Calculated properties

r2SCAN predicts that MoMnAs [F-43m, cubic] has a bulk modulus of 219 GPa.

r2SCAN+rVV10 predicts that an Os(0001) coating on CrB-structured TaB(101) has a work of separation of 5.17 J/m², a work of adhesion (at most twice the metal's surface energy) of 5.17 J/m², a contact angle of 65 degrees and a spacing of 1.70 Å.

r2SCAN+rVV10 predicts that Cs3BaCd2Cl9 [P-3m1, trigonal] has an electrons per atom (filled shells, Cl 3p) of 5.8 and a band centre from the valence band top (filled shells, Cl 3p) of -1.01 eV.

r2SCAN predicts that BaCaGe [P4/nmm, tetragonal] (at 600 K) has a frequency below which heat is carried (50%) of 56 cm-1 and a frequency below which heat is carried (90%) of 180 cm-1.

r2SCAN shifted to the HSE06 gap predicts that Cu2FeZr3S8 [R-3m, rhombohedral] has a refractive index at 589 nm (across c) of 3.27 and a refractive index at 589 nm (along c) of 2.99.

r2SCAN gives La4MgIn2 [R-3m, rhombohedral] a plasma frequency of 1.34 eV, a rms Fermi velocity of 1.98 ×10⁵ m/s, a resistivity times mean free path of 58.5 ×10⁻¹⁶ Ω m², a lowest plasma frequency of 0.88 eV, a highest plasma frequency of 1.52 eV and a resistivity times mean free path along best axis of 46.7 ×10⁻¹⁶ Ω m².

r2SCAN predicts that Mg2Pd5GaSi2 [P4/mbm] has an absorption of a small sphere in water (400 to 700 nm) of 24 μm²/μm³ and an absorption of a small sphere in water (700 to 1350 nm) of 5.2 μm²/μm³.

r2SCAN gives V6FeRu [Pm-3, cubic] a log moment slope with log volume of 3.85 and a hydrostatic bulk modulus of 208 GPa.

r2SCAN+rVV10 gives P4/mmm TiAlN2(001) [rock salt (100)] on Pnnm FeAs2(101) (remark: this method failed a lab check: work of separation) a work of separation of 2.41 J/m².

r2SCAN gives Pt2Cu3 [C2/m, monoclinic] (remark: metallic, and in good metals electrons carry most of the heat) an electronic thermal conductivity by Wiedemann Franz at 300 K of 100 W/(m K), a bulk over shear modulus of 3.69, a longitudinal sound speed of 4.34 km/s, a transverse sound speed of 1.94 km/s, a mean sound speed of 2.19 km/s, a Debye temperature of 276 K and a minimum lattice thermal conductivity of 0.82 W/(m K).

LDA gives the (10-11) ordered W0.5Mo0.5Ru3 surface [P-3m1, trigonal] (8.3 Å film) (remark: doubtful: it includes the strain energy of another functional's geometry) a surface energy of 3.5 J/m2.

PBEsol predicts that LiHg2TlS4 [I-42m, tetragonal] has a lattice constant a of 5.806 Å, a lattice constant c of 11.57 Å, a density of 6.305 g/cm³ and a mean distance to the nearest neighbour of 2.466 Å.

HSE06 + SOC predicts that an AlGaN (Al content 43.75%)/AlGaN (Al content 75%) heterostructure, pseudomorphic on AlN(0001) has an electron barrier from the first layer into the second of 0.428 eV, a calculated first layer's gap of 4.265 eV and a calculated second layer's gap of 5.042 eV.

r2SCAN predicts that CsThReN4 [P21/m, monoclinic] has an electron mass (at 14° from [10−1]) of 1.0 m_e, an electron mass (along b) of 1.1 m_e and an electron mass (at 3° from [101]) of 3.6 m_e.

r2SCAN predicts that HgCd5O6 [C2/m] has a mean phonon frequency (Hg) of 88 cm-1, a mean phonon frequency (Cd) of 128 cm-1 and a mean phonon frequency (O) of 308 cm-1.

r2SCAN predicts that La3Fe4Ga4 [I-43m, cubic] has a volume of 21 Å³/atom.

r2SCAN+rVV10 gives Pm-3m Sc3InN(111) on Pbcm TlF(001) a shortest distance across of 1.95 Å and an interface dipole of 0.732 eV.

PBEsol gives the (110) ordered Ba0.2Ca0.8Te surface [C2/m, monoclinic] (8.6 Å film) a surface energy of 0.7 J/m2.

r2SCAN+U shifted to the HSE06 gap predicts that MgFeF4 [C2/c] has an onset of direct absorption at 1 per μm of 6.26 eV, a calculated onset above band gap of 2.25 eV, an onset of direct absorption at 10 per μm of 7.97 eV, a direct absorption at 589 nm of 0.00 per μm and an efficiency of an ideal solar cell 0.5 μm thick by direct absorption of 0.0 %.

PET-OMat-S (machine-learned potential) predicts that FeIr3 [Cmcm] has an energy of formation of 0.0 eV/atom.

r2SCAN gives the (103) surface of YRh2Ge2 [I4/mmm] (ending in Rh over Ge) a work function of 4.3 eV.

r2SCAN predicts that CeZnGe [P63/mmc, hexagonal] has a quadrupole coupling size (Ge) of 20.8 MHz and a highest NQR line (Ge) of 3.47 MHz.

r2SCAN predicts that AgCu2SbSe4 [I-42m, tetragonal] has a field gradient Vzz (Sb) of 0.16 ×10²¹ V/m², a field gradient's asymmetry (Sb) of 0.00, a quadrupole coupling size (Sb) of 2.16 MHz, a highest NQR line (Sb) of 0.649 MHz, a field gradient Vzz (Se) of 36.8 ×10²¹ V/m² and a field gradient's asymmetry (Se) of 0.07.

r2SCAN gives KRh2SbAs [I4mm, tetragonal] a plasma frequency of 3.22 eV, a rms Fermi velocity of 5.59 ×10⁵ m/s, a resistivity times mean free path of 27.3 ×10⁻¹⁶ Ω m², a lowest plasma frequency of 1.35 eV, a highest plasma frequency of 3.82 eV and a resistivity times mean free path along best axis of 19.3 ×10⁻¹⁶ Ω m².

r2SCAN+rVV10 gives FrAgAu2S2 [C2/m, monoclinic] an electron mass (along b) of 0.25 m_e, an electron mass (at 27° from [101]) of 0.28 m_e and an electron mass (at 9° from [10−1]) of 1.1 m_e.

r2SCAN predicts that MnCuGaAl [Pmmm, orthorhombic] has a field gradient Vzz (Mn) of -0.95 ×10²¹ V/m², a field gradient's asymmetry (Mn) of 0.21, a quadrupole coupling size (Mn) of 7.56 MHz, a highest NQR line (Mn) of 2.25 MHz, a field gradient Vzz (Cu) of 2.55 ×10²¹ V/m² and a field gradient's asymmetry (Cu) of 0.29.

r2SCAN predicts that RbClO3 [R3m] has a volume of 17 Å³/atom. As measured, it has a volume of 17.51 Å³/atom (diffraction).

r2SCAN+rVV10 predicts that c-BN(110) covered by cubic YH2(111) has a shortest distance across of 1.28 Å and an interface dipole of -1.72 eV.

r2SCAN+rVV10 predicts that FrCl5 [C2/m] has a mean electron mass of 0.57 m_e.

HSE06 predicts that rutile GeO2 has an electronic permittivity of 3.85, a refractive index of 1.96, a birefringence of 0.084, a reflectance below the gap of 0.106 and an electronic polarisability of 3.25 Å³ per formula unit. In experiments on GeO2 (P42/mnm), the electronic permittivity is 4.4 (along c) and the refractive index is 2.05 (tetragonal, rutile). In experiments on GeO2 (hexagonal, P3121), the size of the birefringence is 0.04.

DD-RSH-CAM predicts that interstitial Sn in cubic BaSnO3 [Pm-3m] (remark: further charges may be stable) has a transition level above valence band (+4/+3) of 2.50 eV, a transition level below conduction band (+4/+3) of 1.20 eV, a transition level above valence band (+3/+2) of 2.94 eV, a transition level below conduction band (+3/+2) of 0.76 eV, a transition level above valence band (+2/+1) of 3.67 eV and a transition level below conduction band (+2/+1) of 0.03 eV.

r2SCAN gives La2RuCu3 [Cm, monoclinic] a unscreened plasma energy of free electrons of 2.57 eV, a least unscreened plasma energy over polarisations of 2.08 eV, a lowest plasmon of 12.06 eV, a plasmonic quality −ε1/ε2 at 633 nm of 0.13, a sunlight absorbed by an opaque piece of 39 % and a daylight through a 10 nm film of 20 %.